Q: What does r²SCAN give for Zr₄O₅N₂ in Cc, No. 9?
A: The total magnetic moment per atom is 0.00 μB per atom.

Task: estimate the r2SCAN+rVV10 result for C4H10O6Zn in C2/c.
Answer: principal component of the electric field gradient at the zinc site 3.79 ×10²¹ V/m², zinc electric field gradient (EFG) asymmetry parameter 0.09, abs(CQ) for Zn 11.2 MHz and highest nuclear quadrupole resonance frequency of zinc 3.35 MHz

Q: What does r²SCAN give for LaIrAs in P6₃/mmc, No. 194?
A: The reflectance trough wavelength is 490 nm and the reflectance at the dip is 38 %.

Q: What does r2SCAN+rVV10 give for CaSnS₂F in P4/nmm, No. 129?
A: The light transmittance τv of a 10 nm layer is 79 %, the width of the hyperbolic region is 1.42 eV and the mean interband ε″ (800–2500 nm) is 0.09.

Task: estimate the PET-OMAD-S (machine-learned potential) result for copper indium telluride in R3m, No. 160.
Answer: bulk modulus K 46 GPa
In the lab, CuInTe2 (I-42d) shows a bulk modulus of 45.4 GPa.

Task: estimate the HSE06 + spin-orbit coupling result for hole carriers in Sr₂ZnAs₂ in Cmc2₁, No. 36.
Answer: S at carrier concentration 1e+18 cm⁻³ and T = 300 K 399 μV/K, S at carrier concentration 1e+19 cm⁻³ and T = 300 K 214 μV/K, S at carrier concentration 1e+20 cm⁻³ and T = 300 K 91 μV/K and S at carrier concentration 1e+21 cm⁻³ and T = 300 K 32 μV/K

Q: What does r²SCAN give for BaAu₂Al in P6₃/mmc, No. 194?
A: The free-carrier plasma energy without interband screening is 5.32 eV, the minimum Drude plasma frequency over polarization directions is 2.26 eV, the energy of the lowest-lying plasmon is 7.99 eV, the −Re(ε)/Im(ε) at a wavelength of 633 nm is 0.49, the solar absorptance at zero transmittance is 38 % and the light transmittance τv of a 10 nm layer is 45 %.

Q: What does GW (G₀W₀@r2SCAN) give for SbAlCl6 in C2/m?
A: The calculated energy gap is 6.09 eV.

Task: estimate the r²SCAN result for Mn3Fe3BAs2 in P-62m.
Answer: formation energy per atom -0.26 eV per atom

Q: What does PET-OMat-S (machine-learned potential) give for ordered Sn₀.₄Ge₀.₆Se₀.₄Te₀.₆ in R3̄m, No. 166?
A: The wavenumber of the lowest-lying optical phonon at the Brillouin zone centre (negative if imaginary) is -96.18 cm-1.

Q: What does r²SCAN give for sodium arsenide in P6₃/mmc, No. 194?
A: The mean atomic volume is 24.7 Å3/atom.
Measurements on it find a volume of 25.17 Å³/atom (diffraction).

Q: What does r2SCAN+U shifted to the HSE06 gap give for Na2PbCoO4 in I-4?
A: The refractive index for 589 nm light polarised normal to the c axis is 2.47 and the RI at 589 nm (along c) is 2.03.